Simulation summary

Q: What does hybrid DFT (HSE06) give for GaSbO4 (No. 12)?
A: The mean atomic volume is 12.4 Å^3/atom.

Task: estimate the DFT (r2SCAN) result for Hf6InBi (No. 200).
Answer: mean atomic volume 21.9 Å^3/atom

Task: estimate the MACE-MPA-0 (machine-learned potential) result for LiCl (F-43m).
Answer: mean atomic volume 21.5 Å^3/atom
Experimentally, LiCl (Fm-3m) has a volume of 17.00 Å³/atom (diffraction).

Task: estimate the DFT (r2SCAN) result for Pd6Zn5Si (Immm).
Answer: mean atomic volume 13.9 Å^3/atom

Q: What does r2SCAN+rVV10 give for C18H14Br4N2O6 (No. 2)?
A: The mean atomic volume is 11.2 Å^3/atom.
Experimentally, C18H14Br4N2O6 (P-1) has a volume of 11.77 Å³/atom (293 K, diffraction).

Q: What does rev-vdW-DF2 give for TiSn3S8 (No. 156)?
A: The mean atomic volume is 22.3 Å^3/atom.

Task: estimate the r2SCAN+rVV10 result for La2Co2O3S2 (No. 139) (remark: not the ground state).
Answer: mean atomic volume 15.6 Å^3/atom

Q: What does DFT (r2SCAN) give for AgGe2SiP4 (No. 42)?
A: The mean atomic volume is 20.3 Å^3/atom.

Task: estimate the PBEsol+U result for cubic TiS2 (Fd-3m).
Answer: mean atomic volume 19.2 Å^3/atom
Measurements on TiS2 (C2/m) find a volume of 39.12 Å³/atom (diffraction).

Task: estimate the DFT (PBEsol) result for Cs2SiS3 (No. 12).
Answer: mean atomic volume 32.4 Å^3/atom

Q: What does DFT (r2SCAN) give for Sc3PdNi2 (No. 123)?
A: The mean atomic volume is 16.3 Å^3/atom.

Q: What does r2SCAN+rVV10 give for NaAg2PtBr8 (No. 10)?
A: The mean atomic volume is 26.8 Å^3/atom.